Calculated properties

Task: estimate the PBEsol+DMFT result for CrCo2 [P21/m, no. 11].
Answer: Sommerfeld coefficient γ 10.524 mJ/(mol K²)

Task: estimate the PBEsol+DMFT result for Nb2MoIr [Fm-3m].
Answer: Sommerfeld coefficient γ 8.788 mJ/(mol K²)

Q: What does PBEsol+DMFT give for NbW2B6 [R-3m]?
A: The Sommerfeld coefficient γ is 7.056 mJ/(mol K²).

Task: estimate the PBEsol+DMFT result for hexagonal palladium monotelluride (PdTe) (under uniaxial strain of -1.5% in the [0001] direction).
Answer: Sommerfeld coefficient γ 2.724 mJ/(mol K²)
As measured, PdTe (P63/mmc) has a Sommerfeld coefficient of 6.3 mJ/(mol K²) (below 10 K, from the heat capacity, on a polycrystal).

Q: What does PBEsol+DMFT give for LaTiO [P4/nmm, no. 129]?
A: The Sommerfeld coefficient γ is 11.388 mJ/(mol K²).

Task: estimate the PBEsol+DMFT result for Mo2PtAg [Pmm2, no. 25].
Answer: Sommerfeld coefficient γ 6.556 mJ/(mol K²)

Q: What does PBEsol+DMFT give for Hf3NbGa2N2 [P3m1, no. 156]?
A: The Sommerfeld coefficient γ is 8.488 mJ/(mol K²).

Task: estimate the PBEsol+DMFT result for V2Al [I4/mcm, no. 140].
Answer: Sommerfeld coefficient γ 12.606 mJ/(mol K²)